Laboratory data

| composition | cell volume, experimental |
|---|---|
| Cu2O (cuprite, Pn-3m, Z = 2) | 77.15 Å³, or 12.86 Å³ per atom |
| H4C6Br2O (P21/c, 52 atoms per cell, 150 K, diffraction) | 700.5 Å³, or 13.47 Å³ per atom |
| YbIr (Pm-3m, 2 atoms per cell, diffraction) | 37.46 Å³, or 18.73 Å³ per atom |
| K2CoCl4 (P21/c, Z = 4, diffraction) | 793.9 Å³, or 28.35 Å³ per atom |
| Si (Fd-3m, 8 atoms per cell, 300 K, diffraction) | 160.2 Å³, or 20.02 Å³ per atom |
| CoCO3 (R-3c, hexagonal axes, 30 atoms per cell, diffraction) | 281.1 Å³, or 9.37 Å³ per atom |
| Gd3Si2S8Br (C2/c, Z = 4, diffraction) | 1239 Å³, or 22.13 Å³ per atom |
| EuH2 (Pnma, 12 atoms per cell, diffraction) | 170.4 Å³, or 14.20 Å³ per atom |
| Lu4CdPd (F-43m, 96 atoms per cell, Guinier powder X-ray diffraction) | 2399 Å³, or 24.99 Å³ per atom |
| AlN (zincblende, F-43m, 8 atoms per cell) | 82.31 Å³, or 10.29 Å³ per atom |
| Rh2Al5 (D8_11, P63/mmc, 28 atoms per cell) | 423.7 Å³, or 15.13 Å³ per atom |
| TmAs (NaCl type, Fm-3m, 8 atoms per cell) | 186.3 Å³, or 23.28 Å³ per atom |
| AgSbF6 (Ia-3, Z = 8, single crystal, single-crystal X-ray diffraction) | 940.8 Å³, or 14.70 Å³ per atom |
| ZrCu5 (F-43m, Z = 4) | 324.2 Å³, or 13.51 Å³ per atom |
| Hf (P63/mmc, 2 atoms per cell, diffraction) | 44.69 Å³, or 22.35 Å³ per atom |
| CaCu3Co4O12 (cubic AA'3B4O12-type perovskite, Im-3, 40 atoms per cell) | 361.3 Å³, or 9.03 Å³ per atom |
| CdFe2O4 (spinel, Fd-3m, 56 atoms per cell) | 659.6 Å³, or 11.78 Å³ per atom |
| HfRe2 (C14, P63/mmc, Z = 4) | 205 Å³, or 17.08 Å³ per atom |
| SrSnPt (Pnma, 12 atoms per cell, diffraction) | 287.6 Å³, or 23.97 Å³ per atom |
| PoO2 (α, cubic fluorite type, Fm-3m, Z = 4, 83 K) | 178.1 Å³, or 14.84 Å³ per atom |
| LaCrSb3 (Pbcm, Z = 4, single crystal, 293 K, single-crystal X-ray diffraction) | 503 Å³, or 25.15 Å³ per atom |
| PH11C2N2O4 (P21/c, 80 atoms per cell, diffraction) | 671.9 Å³, or 8.40 Å³ per atom |
| CuCrO4 (CrVO4 structure type, orthorhombic, Cmcm, Z = 4, 300 K, Cmcm setting, x-ray powder diffraction) | 287.4 Å³, or 11.98 Å³ per atom |
| LaAlO3 (perovskite, Pm-3m, Z = 1, cubic perovskite cell) | 54.44 Å³, or 10.89 Å³ per atom |